Hydrogen
Ionization energy: 13.60 eV

Helium
Ionization energy: 24.59 eV